Simulation summary

LaH2Cl (R-3m, #166) was studied in r2SCAN+rVV10, where its V/N equals 17.2 Å³/atom.
Measurements on Ag4MnSb2S6 (P21/c) find a volume of 21.16 Å³/atom (diffraction). samsonite (Ag4MnSb2S6) was studied in DFT-r2SCAN, where its V/N equals 21.7 Å³/atom.
Within r2SCAN+rVV10, Ba6PdIn (C2/m, #12) is found to have a V/N of 53.5 Å³/atom.
Within DFT-HSE06, Sr2ZrTiO6 (Fm-3m) is found to have a V/N of 12.9 Å³/atom.
Within AM05, MgHg2S3 (P3m1, #156) is found to have a V/N of 24.8 Å³/atom.
Experimentally, C7H7BrN2O (P-1) has a volume of 10.96 Å³/atom (295 K, diffraction). C7H7BrN2O (P-1, #2) was studied in r2SCAN+rVV10, where its V/N equals 10.3 Å³/atom.
ThCoGa4 (Cmcm) was studied in DFT-r2SCAN, where its V/N equals 17.6 Å³/atom.
BaPbTi2O6 (Amm2, #38) (+0.8% axial strain in the [010] direction) was studied in DFT-r2SCAN, where its V/N equals 12.8 Å³/atom.
Ta2CrGe3C6 (P3m1) was studied in DFT-r2SCAN, where its V/N equals 12.7 Å³/atom.
Within DFT-r2SCAN, MnRuGe4 (I4/mcm, #140) is found to have a V/N of 16.1 Å³/atom.
Cs2TlInF6 (Fm-3m, #225) was studied in DFT-PBEsol, where its V/N equals 20.9 Å³/atom.
Within DFT-r2SCAN, Ge2Nb7N6 (P-6m2) is found to have a V/N of 12.0 Å³/atom.
Within DFT-r2SCAN, RbAcSiO4 (P2_1/m, #11) is found to have a V/N of 18.5 Å³/atom.
ScGe (I4_1/amd, #141) (NSP calculation) was studied in DFT-r2SCAN, where its V/N equals 18.8 Å³/atom.
Within DFT-r2SCAN, La4Ag2InAl (R-3m, #166) is found to have a V/N of 29.0 Å³/atom.
LaIr3Ni2 (P6/mmm, #191) was studied in optB88-vdW, where its V/N equals 16.6 Å³/atom.
GaGe2As (Pmn2_1, #31) was studied in DFT-r2SCAN, where its V/N equals 22.9 Å³/atom.
Y5Re2O12 (C2/m) was studied in DFT-r2SCAN, where its V/N equals 13.1 Å³/atom.
TiMo2S8 (P-3m1) (at 3 GPa) was studied in GFN1-xTB (tight binding) (remark: doubtful: it relaxed to a cell whose proportions differ from the given one's by over 8%), where its V/N equals 20.4 Å³/atom.
MnPt5Zn2 (I4/mmm, #139) was studied in DFT-r2SCAN, where its V/N equals 14.6 Å³/atom.
β-Ta3Ge was studied in DFT (LDA), where its V/N equals 16.6 Å³/atom.
Sc5Au2 (Ibam, #72) was studied in DFT-r2SCAN, where its V/N equals 21.7 Å³/atom.
Within PET-OMat-S (machine-learned potential), SrCuIn (C2/m, #12) is found to have a V/N of 26.4 Å³/atom.
As measured, AlH3 (Pnnm) at ambient pressure has a volume of 9.52 Å³/atom (293 K, diffraction). Within DFT-PBEsol, α-AlH3 (at a pressure of 10 GPa) is found to have a V/N of 6.7 Å³/atom.
In the lab, unstrained CrSb2 (Pnnm) shows a volume of 22.59 Å³/atom (diffraction). CrSb2 (Pnn2, #34) (+1% axial strain in the [100] direction) was studied in DFT-PBEsol, where its V/N equals 22.0 Å³/atom.
PbNiCo3O8 (C2/m) was studied in r2SCAN+U, where its V/N equals 11.5 Å³/atom.
Within DFT-r2SCAN, Y2NiBeSi2 (Pmm2) is found to have a V/N of 17.9 Å³/atom.
Rb2CaThTe4 (P2/m, #10) was studied in r2SCAN+rVV10, where its V/N equals 38.8 Å³/atom.
In the lab, CdTe (F-43m) shows a volume of 34.01 Å³/atom (diffraction). Within bond-order (force field), wurtzite CdTe is found to have a V/N of 34.1 Å³/atom.
TlCuHgSe2 (P2/c, #13) was studied in r2SCAN+rVV10, where its V/N equals 26.3 Å³/atom.
Within DFT-r2SCAN, Sc2CO (I4_1/amd, #141) is found to have a V/N of 11.9 Å³/atom.
Within DFT-PBEsol, LiLuNiGe (F-43m, #216) is found to have a V/N of 14.4 Å³/atom.